Calculated properties

otavite (CdCO3) (space group R-3c)
functional: DFT-PBEsol
unit-cell edge length a: 4.960 Å
unit-cell parameter c: 16.18 Å
density: 4.984 g/cm³
nearest-neighbor distance averaged over all atoms: 1.495 Å
expt.: a = 4.921, c = 16.297 Å (powder XRD), density = 4.96 g/cm³ (otavite, calcite type, specific gravity)

rhombohedral HfSiC2 (space group R3m, No. 160), uniaxial strain ∥ [0001]: +1%
functional: DFT-r2SCAN
unit-cell edge length a: 3.291 Å
unit-cell parameter c: 16.84 Å
density: 7.271 g/cm³
nearest-neighbor distance averaged over all atoms: 1.972 Å
d_min(Hf–first shell): 2.099 Å
largest Hf–ligand distance in the first coordination shell: 2.231 Å

Ba2CuO2Cl (space group R-3m), +1.5% uniaxial strain along [0001]
functional: DFT-PBEsol
remark: doubtful
unit-cell edge length a: 4.213 Å
expt.: unstrained Ba2CuO2Cl (R-3m): a = 4.264, c = 28.57 Å (X-ray diffraction)

Ga (space group Cmce)
functional: DFT-PBEsol
unit-cell edge length a: 4.510 Å
b: 7.578 Å
unit-cell parameter c: 4.467 Å
density: 6.067 g/cm³
nearest-neighbor distance averaged over all atoms: 2.482 Å
d_min(Ga–first shell): 2.482 Å
expt.: a = 4.521, b = 7.662, c = 4.527 Å (293 K, on the paper's own axes), density = 5.91 g/cm³ (alpha (A11))

La-123 (LaBCO), N substitutional on O (site 2 of 4), N doping level: 14.3%
functional: DFT-PBEsol
unit-cell edge length a: 3.944 Å
b: 3.824 Å
unit-cell parameter c: 11.81 Å
average nearest-neighbor distance at the 2-coordinate dopant site: 1.912 Å
volume change per atom: 1.224 %

B3 beryllium selenide, uniaxial strain ∥ [111]: -1.5%
functional: DFT-PBEsol
unit-cell edge length a: 5.118 Å
density: 4.360 g/cm³
nearest-neighbor distance averaged over all atoms: 2.203 Å
d_min(Be–first shell): 2.203 Å
largest Be–ligand distance in the first coordination shell: 2.221 Å
⟨ε_⊥⟩: 0.267 %
expt.: unstrained BeSe (sphalerite, F-43m): a = 5.139 Å (298 K), density = 4.315 g/cm³

rhombohedral ScAlN2 (space group R-3m, No. 166), -1.6% isotropic strain within the (0001) plane
functional: DFT-PBEsol
unit-cell edge length a: 2.981 Å
unit-cell parameter c: 14.76 Å
density: 4.382 g/cm³
nearest-neighbor distance averaged over all atoms: 2.089 Å
d_min(N–first shell): 2.061 Å
largest N–ligand distance in the first coordination shell: 2.173 Å

monoclinic thorium titanate (space group C2/c, No. 15), Hf substitutional on Ti, substitution level 1/8
functional: DFT-r2SCAN
unit-cell edge length a: 10.83 Å
b: 8.653 Å
unit-cell parameter c: 5.241 Å
average nearest-neighbor distance at the 6-coordinate dopant site: 2.067 Å
volume change per atom: 1.432 %